DFT results

With r2SCAN, we obtain for Ba2RhTaO6 (barium rhodium tantalum oxide) (space group P6_3/mmc) an energy above hull of 0.0 meV/atom, a cohesive energy of 6.20 eV/atom, a density of 7.90 g/cm³ and a formation energy with spin-orbit coupling of -2.753 eV/atom. Calculations on Ca2BN2Cl (space group R-3m) with r2SCAN yield a nearest neighbours (B–N) of 1.34 Å, a nearest neighbours (Ca–N) of 2.35 Å and a nearest neighbours (Ca–Cl) of 3.00 Å. With r2SCAN, we obtain for 4H-zinc monosulfide a band gap at 300 K in r2SCAN of 2.51 eV. As measured, it has a band gap of 3.85 eV (4H). With r2SCAN, we obtain for TaNbVMo intermetallic (space group Imm2) a mean Bader charge (Ta) of 0.16 e, a mean Bader charge (Nb) of 0.22 e, a mean Bader charge (V) of 0.41 e and a mean Bader charge (Mo) of -0.79 e. With r2SCAN with hybrid band edges, we obtain for the interface between Hf0.6Dy0.4O1.8 and 4H-SiC (remark: a learned potential made the glass; 4f levels left out) a hole barrier of 2.373 eV. With DD-r2SCANH with spin-orbit coupling, we obtain for MgCu2SiS4 (space group I-42m) a theoretical band gap of 3.36 eV. In the lab, MgCu2SiS4 (orthorhombic, Pmn21) shows a band gap of 3.2 eV. Calculations on BaCaMg intermetallic (space group Imma) with LAK yield a density of states within about 0.2 eV of the Fermi level of 1.073 states/eV per atom. With HSE06 with spin–orbit coupling, we obtain for erniggliite (SnTl2As2S6) a undoped conductivity over relaxation time (a, 900 K) of 0.00042 ×10¹⁸ per Ω m s and a undoped conductivity over relaxation time (c, 900 K) of 0.00032 ×10¹⁸ per Ω m s. Calculations on CsSrCuF6 (cesium strontium copper fluoride) (space group Imma) with HSE06 yield a theoretical band gap of 3.60 eV. With MS1, we obtain for Ag2InNiF8 (silver indium nickel fluoride) (space group P2/m) a net moment of 0.08 μB/atom. Calculations on hole transport in magnesium thioindate (MgIn2S4) (space group Fd-3m) with HSE06 with spin–orbit coupling yield a Seebeck coefficient at 600 K (doping 1e+18 per cm³) of 830 μV/K, a Seebeck coefficient at 600 K (doping 1e+19 per cm³) of 631 μV/K, a Seebeck coefficient at 600 K (doping 1e+20 per cm³) of 433 μV/K and a Seebeck coefficient at 600 K (doping 1e+21 per cm³) of 236 μV/K. With SevenNet-0+D3(BJ) (machine-learned potential), we obtain for LuSF (space group P4/nmm) a volume of 15.0 Å³/atom. Measurements on LuSF (R-3m) find a volume of 18.72 Å³/atom (diffraction). Calculations on C7H5NO5Pb (space group P21/c) with r2SCAN+rVV10 yield a gap slope with pressure of -125 meV/GPa, a theoretical gap slope with log volume of 3.28 eV, a theoretical least direct gap slope with log volume of 3.03 eV and a hydrostatic bulk modulus of 26.3 GPa. Calculations on Ba4PbO5 (space group I4/m) with rSCAN yield an energy of formation of -2.48 eV/atom. With r2SCAN, we obtain for La2NiN2 (lanthanum nickel nitride) (space group I4/mmm) an energy of formation of -1.25 eV/atom. With r2SCAN with HSE06 band edges, we obtain for S on P's site in SrP3 (space group C2/m) (site 8j at 0.15 0.25 0.99) a zero phonon line (hole capture at charge 0) of 0.55 eV and a classical barrier to nonradiative capture (hole capture at charge 0) of 0.00 eV. Calculations on Rh4Pt5 (space group I4/mmm) (no spin) with r2SCAN yield a density of 17.54 g/cm³, a cohesive energy of 5.59 eV/atom and a states at Fermi level of 1.715 per eV per atom. Calculations on BaLaGaO4 (barium lanthanum gallium oxide) (space group P2_12_12_1) with r2SCAN yield a field gradient Vzz (Ba) of -11.5 ×10²¹ V/m², a field gradient's asymmetry (Ba) of 0.86, a quadrupole coupling size (Ba) of 65.7 MHz, a highest NQR line (Ba) of 36.7 MHz, a field gradient Vzz (La) of 9.03 ×10²¹ V/m² and a field gradient's asymmetry (La) of 0.70. Calculations on TiFe2Ga in contact with CdSe(000-1) with r2SCAN with HSE06 band edges (remark: this method failed its lab check) yield an electron barrier of 0.00 eV and a hole barrier of 1.41 eV. With r2SCAN, we obtain for the 121Sb Mössbauer effect in Al2Ga2Sb2O9 (space group Pbam) an isomer shift against InSb (Sb) of -4.51 mm/s, a quadrupole coupling (Sb) of 16.32 mm/s, a field gradient Vzz (Sb) of -37.2 ×10²¹ V/m² and a field gradient's asymmetry (Sb) of 0.05. Calculations on La5AuAl19 intermetallic (space group I4mm) with r2SCAN yield a mean Bader basin volume (La) of 23.8 Å³, a mean Bader basin volume (Au) of 35.2 Å³ and a mean Bader basin volume (Al) of 19.7 Å³. With r2SCAN, we obtain for Ba3Sr2Ca3 intermetallic (space group Pmmn) a magnetisation of 0.001 T and a spin polarisation at Fermi level of 38 %. Calculations on I4/mcm Cr5B3(101) on a Fm-3m TiN(100) substrate, coincidence cell 2 with r2SCAN+rVV10 yield a work of separation of 2.61 J/m², a shortest distance across of 1.49 Å and a contact potential of 2.08 eV. Calculations on MnP-type tungsten monophosphide ((010) in-plane biaxial strain of -2%) with r2SCAN yield a density of states within about 0.2 eV of the Fermi level of 0.368 states/eV per atom, an energy relative to the unstrained cell of 18.72 meV/atom and a mean in-plane stress, positive in tension of -10.30 GPa. Calculations on NaLa2CuS4 (space group Cmcm) with r2SCAN+rVV10 shifted to the HSE06 gap yield a refractive index at long wavelengths of 2.38, an electronic permittivity of 5.64, a refractive index at 589 nm of 2.55, a birefringence at long wavelengths of 0.124, a birefringence at 589 nm of 0.151 and an onset of direct absorption at 1 per μm of 2.30 eV. Calculations on HfRhAu intermetallic (space group P4/nmm) with r2SCAN yield a states at Fermi level with spin-orbit coupling of 0.55 per eV per atom. With PBEsol, we obtain for SnLi2GeTe4 (space group Fmm2) (remark: doubtful: it relaxed to a cell whose proportions differ from the given one's by over 8%) an elastic Debye temperature of 148.7 K. With r2SCAN, we obtain for TiPtAu2 intermetallic (space group P4/mmm) a volume of 16.5 Å³/atom. With r2SCAN+U, we obtain for LiGaUCl6 (space group P-31c) a volume of 28.4 Å³/atom. With r2SCAN, we obtain for Sc2Zr3Rh2 intermetallic (space group C2/m) a nearest neighbours (Zr–Rh) of 2.67 Å and a nearest neighbours (Sc–Rh) of 2.84 Å. With r2SCAN+rVV10, we obtain for AgBi3Se5 (silver bismuth selenide) (space group C2/m) a bulk over shear modulus of 2.50, a longitudinal sound speed of 3.02 km/s, a transverse sound speed of 1.54 km/s, a mean sound speed of 1.73 km/s, a Debye temperature of 171 K and a minimum lattice thermal conductivity of 0.37 W/(m K). Calculations on RaRu2O6 (space group P-31m) with r2SCAN shifted to the HSE06 gap yield a theoretical onset above band gap of 0.16 eV, an onset of direct absorption at 10 per μm of 2.72 eV, a direct absorption at 589 nm of 0.00 per μm and an efficiency of an ideal solar cell 0.5 μm thick by direct absorption of 14.4 %.